First-principles data

CrO(PO₄) (space group P4/n) / r2SCAN+rVV10 / G 47 GPa / modulus of elasticity 110 GPa
c-In₂O₃, structure from r2SCAN relaxation / r2SCAN with independent particles and G0W0's gap, where absorption reaches 1 per μm / calculated Eg^opt 3.61 eV [experiment: band gap = 2.8 eV (indirect)]
La₂Ag₂In (space group Cmmm) / DFT-r2SCAN / Ag–Ag nearest-neighbor distance 2.83 angstrom / shortest Ag–In distance 3.03 angstrom / shortest La–Ag distance 3.24 angstrom
CuSnTeO₆ (space group C2/c) / DFT-r2SCAN / formation enthalpy -1.16 eV/atom
Mg₂HgCdS₄(110) slab (space group I4̄2m), terminated by HgCdS₂ over Mg₂S₂, from the bulk band edges / DFT-r2SCAN / E_vac − E_VBM 6.67 eV
Sc2Al3Ge (space group R-3m) / DFT-r2SCAN / unscreened plasma energy of the conduction electrons 3.22 eV / lowest principal unscreened plasma frequency 3.04 eV / first (lowest) plasmon energy 15.67 eV / total solar absorptance of an opaque surface 40 % / visible transmittance T_vis at a film thickness of 10 nm 14 % / spectral extent of optical hyperbolicity 0.00 eV
SbCl₅ (space group P2₁/c), at 2 GPa / r2SCAN+D4 / harmonic average of the effective mass of holes over crystal directions 2.040 mₑ
C₁₂H₁₁N₅O₂S (space group Pc) / r2SCAN+rVV10 / atomic volume 9.9 Å³ per atom
CoSb2-type RhP₂, p-type conduction / r2SCAN+SOC (remark: The undoped crystal's own electrons and holes change the coefficient by 10 μV/K or more up to 10¹⁹ per cm³ at 600 K and up to 10¹⁹ at 900 K, and the second set's often at heavier doping and lower temperature too. Those values hang on the gap, and on giving electrons and holes the same relaxation time. r2SCAN usually makes a gap too narrow. HSE06 gives these bands a gap of 0.81 eV) / 900 K Seebeck coefficient when doped to 1e+18 carriers per cubic centimeter 256 μV K⁻¹ / 900 K Seebeck coefficient when doped to 1e+19 carriers per cubic centimeter 299 μV K⁻¹ / 900 K Seebeck coefficient when doped to 1e+20 carriers per cubic centimeter 288 μV K⁻¹ / 900 K Seebeck coefficient when doped to 1e+21 carriers per cubic centimeter 119 μV K⁻¹
La₂Cu₄Zn₃In (space group P4̄m2) / DFT-r2SCAN / average Bader volume per La atom 22.8 Å³ / average Bader volume per Cu atom 17.6 Å³ / average Bader volume per Zn atom 17.2 Å³ / average Bader volume per In atom 22.3 Å³
CuFe5O8 (space group F-43m) / r2SCAN+U / magnetic moment 1.07 μB/atom [experiment: Cu0.5Fe2.5O4 (alloy, Fd-3m): saturation moment per atom = 0.7 μB (saturation magnetization at 10 K)]
TaVCdBr6 (space group Cm) / MGGAC / magnetic moment 0.07 μB/atom
Sr₂PdAg₃Sn₄ (space group P4̄m2) / DFT-r2SCAN / formation enthalpy -0.44 eV/atom
Sc₆Ru₇Al₁₆(110) slab (space group Fm3̄m), terminated by Sc₂Ru₃Al₈ over 2 Al / DFT-r2SCAN / work function φ 4.38 eV
ScAs₃O₉ (space group Cc), for T = 300 K / DFT-r2SCAN / lattice thermal conductivity along the a axis within a single 100 nm grain 1.6 W m-1 K-1 / lattice thermal conductivity along the b axis within a single 100 nm grain 1.5 W m-1 K-1 / lattice thermal conductivity along the c axis within a single 100 nm grain 1.4 W m-1 K-1
Zn₃Se₂S (space group Cc), Cr atom occupying a Zn lattice site (Cr_Zn), position 4a, x/a = 0.02, y/b = 0.42, z/c = 0.01 / r2SCAN with HSE06 band edges / emission bandwidth at 300 K for electron capture by a center of charge +1 0.31 eV
Mg₃HgS₂Se₂ (space group R3m) / DFT-PBEsol / atomic volume 25.0 Å³ per atom
Ca₃Ge₃V₂O₁₂ (space group P1̄) / r2SCAN+U / E above hull 0.0 meV/atom / ρ 4.47 g/cm3
PdAsSe (space group P2₁3) / DFT-r2SCAN / ε2^inter(3 eV) 20 / ε2^inter(5 eV) 6.2
LaAgO2 (space group P63/mmc) / DFT-PBEsol / calculated minimum direct band gap 3.000 eV
Ca₃Ir₂B(100) slab (space group C2/c), film thickness 9.0 Å / DFT-r2SCAN / average DOS within approximately ±0.2 eV of the Fermi level 0.532 states/eV per atom
KMnHP₃O₁₀ (space group C2/c) / r2SCAN+U / VB1–VB2 splitting in the spin channel of the VBM 0.10 eV
Y₂TeSe₂ (space group Immm), F atom occupying a Te lattice site (F_Te) / r2SCAN+rVV10 with HSE06 band edges / (0/+) thermodynamic transition level above the valence band edge 2.11 eV / (0/+) thermodynamic transition level below the conduction band edge 0.03 eV
CoRh₂TiO₆ (space group R3) / r2SCAN+U / elastic modulus c11 325 GPa / elastic modulus c12 174 GPa / elastic modulus c13 185 GPa / elastic modulus c33 275 GPa / elastic modulus c44 97.3 GPa / elastic modulus c14 -17.3 GPa
C₃Cl₃N₃ (space group C2/c), at 2 GPa / rVV10 / harmonic average of the effective mass of holes over crystal directions 1.433 mₑ
SrGa₂P₂ (space group P2₁/c) / r2SCAN shifted to the HSE06 gap / n(0) 3.20 / ion-clamped dielectric constant 10.3 / refractive index at 589 nm 3.93 / double refraction at long wavelengths 0.225 / birefringence Δn at 589 nm 0.611 / energy at which direct absorption first reaches 1 per micrometre 2.04 eV
Pb₅MgSe₃S₃ (space group P4/mmm) / DFT-PBEsol / ρ 7.410 g/cm3 / average nearest-neighbor distance 2.846 angstrom / lattice parameter a 4.193 angstrom / unit cell dimension c 17.76 angstrom / average nearest-neighbor distance at the 6-coordinate Mg site 2.852 angstrom
Ca₃Pt₂Ag (space group Cmmm) / DFT-r2SCAN / lightness in the CIE L*a*b* color space 85 / a* value 1 / CIELAB b* 12 / chroma in the CIE L*a*b* colour space 12
Zr₃Ti₄As₄ (space group Immm) / DFT-r2SCAN / Zr 4d PDOS at EF (states/eV/Zr atom) 0.48 / Ti 3d PDOS at EF (states/eV/Ti atom) 0.94 / As 4s PDOS at EF (states/eV/As atom) 0.010 / As 4p PDOS at EF (states/eV/As atom) 0.059
Ti₄SiN₃ (space group P6₃/mmc) / DFT-r2SCAN / magnetic moment 0.00 μB/atom
In₄Se (space group I4/m) / Meep, on r2SCAN+rVV10 / 193 nm extinction ratio as a wire-grid polarizer 4.4 dB / 193 nm transmittance as a wire-grid polarizer 27 %
Ba₂Zr₂O₅ (space group Imma) / DFT-r2SCAN / elastic modulus c11 201 GPa / elastic modulus c12 68.3 GPa / elastic modulus c13 62.8 GPa / elastic modulus c22 301 GPa / elastic modulus c23 69.2 GPa / elastic modulus c33 208 GPa